Simulation summary

r²SCAN gives Ba2TiTaO6 (space group Fm-3m) (remark: the magnetic order is undecided) a largest atomic moment of 0.28 μB, a magnetisation of 0.00 T, a size of the spin polarisation at Fermi level of 0.0 % and a lead of parallel spins over the best other order of -6 meV per magnetic atom. r2SCANh predicts that Li2SiF6 (space group P312) has an energy of formation of -3.40 eV/atom. As measured, Li2SiF6 (P321) has a formation enthalpy of -704.4 kcal/mol (298 K). r²SCAN predicts that LiTi2Ir4 (space group P4/mmm) has an energy of formation of -0.55 eV/atom. LDA gives rocksalt BaSe (remark: without LO-TO splitting) a top optical phonon of 112 cm-1. Measurements on it find a highest zone-centre phonon of 100 cm⁻¹ (infrared reflection TO mode). PBE gives RhCuAl2 (space group P4/mmm) a density of states within about 0.2 eV of the Fermi level of 0.315 states/eV per atom and a mean Fermi velocity of 6.850 10⁵ m/s. PBE predicts that TaWSi4 (space group P4/mmm) has a density of states within about 0.2 eV of the Fermi level of 0.211 states/eV per atom. an optimally tuned hybrid with spin-orbit coupling gives TlBH4 (space group P4/nmm) a calculated band gap of 4.01 eV. r²SCAN predicts that Sc2Co2In (space group P4/mbm) has a volume of 17.4 Å³/atom. r²SCAN predicts that rocksalt LaTe (under biaxial strain of -1.5% in the (111) plane) has a resistivity from phonons at 300 K (in the basal plane) of 27.89 μΩ cm, a resistivity from phonons at 300 K (along c) of 26.86 μΩ cm, an electron-phonon coupling constant λ of 0.438 and an electrons' mean free path at 300 K of 5.383 nm. In experiments on unstrained LaTe (NaCl type, Fm-3m), the resistivity is 50 μΩ cm. HSE06 predicts that CsSnCl3 (space group R3m) has a calculated band gap of 1.70 eV. In the lab, CsSnCl3 (phase not stated) shows a band gap of 2.8 eV. PET-OMat gives Nd2Si2O7 (space group C2/m) a rise of pressure for each kelvin at fixed volume and 300 K by a learned potential of 0.61 MPa/K. r2SCAN+U predicts that Cs2NiCrCl6 (space group C2/m) (remark: the magnetic order is undecided) has a largest atomic moment of 3.45 μB, a magnetisation of 0.08 T and a lead of parallel spins over the best other order of -9 meV per magnetic atom. HSE06 predicts that Ba3La4O9 (space group R3) has a calculated band gap of 4.60 eV. LDA predicts that Cu3Al2GaO6 (space group C2/m) has a volume of 9.9 Å³/atom. r²SCAN gives Co2AlGeSi (space group P3m1) a net moment of 0.00 μB/atom. GLLB-SC gives cubic Rb2Se a mean electron mass of 0.40 m_e. r²SCAN predicts that RbNi(CN)2Cl (space group I4/mmm) has a density of 2.82 g/cm³, an energy above competing phases of 177 meV/atom and a cohesive energy of 4.96 eV/atom. PBEsol predicts that ScInN2 (space group R-3m) (+1.2% biaxial strain in the (10-10) plane) has a longitudinal speed of sound in a polycrystal of 7.012 km/s, a transverse speed of sound in a polycrystal of 3.982 km/s and an elastic Debye temperature of 574.8 K. r²SCAN gives MnCuGe (space group Pnma) a largest atomic moment of 3.75 μB, a magnetisation of 0.00 T, a size of the spin polarisation at Fermi level of 0.0 % and a lead of parallel spins over the best other order of -46 meV per magnetic atom. r²SCAN gives YRhP (space group P63/mmc) an energy of formation of -1.37 eV/atom. r²SCAN predicts that Nb3Fe3C (space group Fd-3m) has a density of 8.01 g/cm³, an energy above competing phases of 3 meV/atom, a cohesive energy of 6.11 eV/atom and a states at Fermi level of 0.50 per eV per atom. B3LYP predicts that SnSi5 (space group I-4m2) ((001) in-plane biaxial strain of +3%, no out-of-plane cell relaxation) has a calculated smallest direct gap of 1.558 eV. r2SCAN+rVV10 gives RbAgB2Se4 (space group P2/m) a density of 4.42 g/cm³ and a cohesive energy of 3.82 eV/atom. HSE06@PBE predicts that Li2CaGeO4 (space group I-42m) has a calculated smallest direct gap of 6.189 eV.